First-principles data

Q: What does PBEsol+DMFT give for Cu2Ni4Sn3Sb3 (space group R32)?
A: The linear specific heat coefficient γ is 11.26 mJ/(mol K²).

Task: estimate the r²SCAN result for ZnScGaO4 (space group Imma).
Answer: entropy of lattice vibrations at 50 K 5.6 J/(mol K), entropy of lattice vibrations at 100 K 25.9 J/(mol K), entropy of lattice vibrations at 200 K 78.4 J/(mol K), entropy of lattice vibrations at 298 K 126.0 J/(mol K), entropy of lattice vibrations at 600 K 231.7 J/(mol K) and entropy of lattice vibrations at 1000 K 316.4 J/(mol K)

Task: estimate the r²SCAN result for Ra2EuTeO6 (space group Fm-3m).
Answer: energy above the convex hull 0.0 meV atom⁻¹, cohesive energy 4.95 eV per atom, total density of states (TDOS) at EF 0.10 per eV per atom, bare linear specific-heat coefficient γb 2.4 mJ/(mol K²), D_calc 8.38 g/cm^3 and formation enthalpy with spin-orbit coupling -2.495 eV per atom

Task: estimate the PBEsol+DMFT at 600 K with a fixed double counting result for Zr4WC4 (space group I4/m).
Answer: magnetic-ion character at the poorer band edge in DMFT, set to 0 if gapless or if a wide band determines the gap 0.00 % and electronic heat capacity coefficient by DMFT 8.91 mJ/(mol K²)

Task: estimate the r²SCAN result for NbNi (space group P4/mmm).
Answer: lowest q = 0 optical phonon frequency ν_opt (minus sign if imaginary) 183.5 cm^-1, orientation-averaged linear thermal expansion coefficient αL(300 K) 9.166 ppm/K, average Grüneisen parameter at room temperature 1.963, heat capacity Cp at room temperature 49.02 J/(mol K) and standard entropy at 298.15 K 65.30 J/(mol K)

When Ni2ZrSn (Fm-3m) is measured, the Sommerfeld coefficient is 8.36 mJ/(mol K²) (Heusler).
Q: What does r²SCAN give for Heusler Ni2ZrSn?
A: The superconducting pairing gap is 0.45 meV, the relative spread of the superconducting gap is 52 %, the London penetration length is 65 nm, the SC coherence length (ξ) is 120 nm, the electronic specific heat coefficient γ including electron-phonon enhancement is 8.1 mJ/(K² mol of formula units) and the DOS at EF summed over both spin channels is 0.49 per eV per atom.

Q: What does r2SCAN+rVV10 give for amorphous Ge29S64Te7 (remark: a learned potential made the glass)?
A: The vibrational entropy at room temperature is 3.84 k_B per atom and the zero-point energy is 41.2 meV atom⁻¹.

Experimentally, Ru (P63/mmc) has a linear thermal expansion coefficient of 6.4 10⁻⁶/K (polycrystal, 298 K, CRC Handbook value), a heat capacity of 24.06 J/(mol K) (hcp, 298 K) and a standard entropy of 28.9 J/(mol K) (hcp, 298 K).
Q: What does PBEsol give for hcp Ru (space group P63/mmc)?
A: The orientation-averaged linear thermal expansion coefficient αL(300 K) is 5.817 ppm/K, the average Grüneisen parameter at room temperature is 2.085, the heat capacity Cp at room temperature is 23.77 J/(mol K) and the standard entropy at 298.15 K is 27.43 J/(mol K).

Task: estimate the r2SCAN+U result for Ga2VO4 (space group Imma).
Answer: entropy of lattice vibrations at 50 K 4.2 J/(mol K), entropy of lattice vibrations at 100 K 21.0 J/(mol K), entropy of lattice vibrations at 200 K 70.0 J/(mol K), entropy of lattice vibrations at 298 K 116.2 J/(mol K), entropy of lattice vibrations at 600 K 220.5 J/(mol K) and entropy of lattice vibrations at 1000 K 305.2 J/(mol K)

Q: What does r²SCAN give for Rb2CdZn3F12 (space group R-3m)?
A: The energy above the convex hull is 19 meV atom⁻¹, the cohesive energy is 3.39 eV per atom, the total density of states (TDOS) at EF is 0.25 per eV per atom, the bare linear specific-heat coefficient γb is 10.6 mJ/(mol K²) and the D_calc is 4.23 g/cm^3.

Task: estimate the r²SCAN result for Cu3AuAl2 (space group C2/m).
Answer: energy above the convex hull 95 meV atom⁻¹, cohesive energy 3.89 eV per atom, total density of states (TDOS) at EF 0.22 per eV per atom, bare linear specific-heat coefficient γb 3.12 mJ/(mol K²), D_calc 9.02 g/cm^3 and formation enthalpy with spin-orbit coupling -0.190 eV per atom

Q: What does PBEsol+DMFT give for FeV2S6 (space group C2/m) (uniaxial strain ε = +2% along [010])?
A: The linear specific heat coefficient γ is 10.836 mJ/(mol K²).